DFT results

hybrid DFT (HSE06) run on mitrofanovite Pt3Te4 (R-3m) finished: calculated E_gap with SO coupling = 0.00 eV [measured: band gap = 0 eV (trigonal layered mitrofanovite, metallic, no gap)]